DFT results

With MS0, we obtain for γ-Si3N4 (uniaxially strained by +1.6% along [001]) a theoretical Eg of 4.00 eV. Experimentally, unstrained Si3N4 (cubic spinel, Fd-3m) has a band gap of 4.8 eV (powder, soft X-ray absorption and emission spectroscopy).
Calculations on cubic intermetallic HfAuGa (space group F-43m, cubic) with HSE06 yield a theoretical Eg of 0.85 eV.
Calculations on monoclinic Cs2Ba2PuO6 (cesium barium plutonium oxide) (space group C2/m, monoclinic) with HSE06 yield a theoretical Eg of 2.67 eV.
With r²SCAN, we obtain for monoclinic Fr3LiF4 (francium lithium fluoride) (space group C2/m, monoclinic) a theoretical Eg of 5.69 eV.
Calculations on AgMoP2S6 (space group P2/c) with LDA (remark: doubtful: a missing or small moment may come from starting with too little spin, or none) yield a theoretical Eg of 0.00 eV.
Calculations on orthorhombic KLiCrO4 (potassium lithium chromium oxide) (space group Pna21, orthorhombic) with HSE06 yield a theoretical Eg of 4.29 eV.
Calculations on the (010) surface of MoPAs (space group Cmc21) (5.7 Å film) with LDA yield a theoretical Eg of 0.00 eV.
Calculations on tetragonal intermetallic Pd8Pt (space group I4/mmm, tetragonal) with r²SCAN yield a theoretical Eg of 0.00 eV.